Formula; Symmetry; System; Theory; Computed band gap [eV]; experiment
CdZn3SeTe3; R3m, #160; under 2 GPa; hybrid DFT (HSE06); 1.94; -
scandium pyrogermanate (Sc2Ge2O7); C2/m, #12; under 9 GPa; evGW0@r2SCAN; 7.37; -
Mg3PCl3; Pm, #6; -; SCAN; 2.46; -
Ba3Al3As5; R-3c, #167; -; hybrid DFT (HSE06); 1.95; -
Ba3P3N7; P2/c, #13; -; hybrid DFT (HSE06); 3.92; -
C54 niobium disilicide; Fddd, #70; -; DFT (r2SCAN); 0.00; NbSi2 (P6222): band gap = 0 eV (a metal, no gap)
CaTe2; Pa-3, #205; -; DFT (r2SCAN); 2.06; -
Eu3CmV4O16; C222, #21; -; DFT (r2SCAN); 0.19; -
SrCaLa4In2N2; I4/mmm, #139; -; DFT (r2SCAN); 0.00; -
Ti4GaB7; Cmcm; -; DFT (r2SCAN); 0.00; -
RbYTe4; P4/nbm, #125; -; hybrid DFT (HSE06); 0.69; -
Cd5S4Te; I-4, #82; -; DD-RSH-CAM; 2.08; CdS0.8Te0.2 (alloy): optical gap = 2.0 eV (film, direct allowed transition, Tauc plot)
La3VO5(OH)3; P21/m, #11; -; hybrid DFT (HSE06); 3.47; -
BiNiPtO6; P42nm, #102; -; hybrid DFT (HSE06); 0.93; -
YRuSi3; I4mm; -; DFT (r2SCAN); 0.00; -
CsNaHgTe2; I-4m2, #119; -; hybrid DFT (HSE06); 1.14; -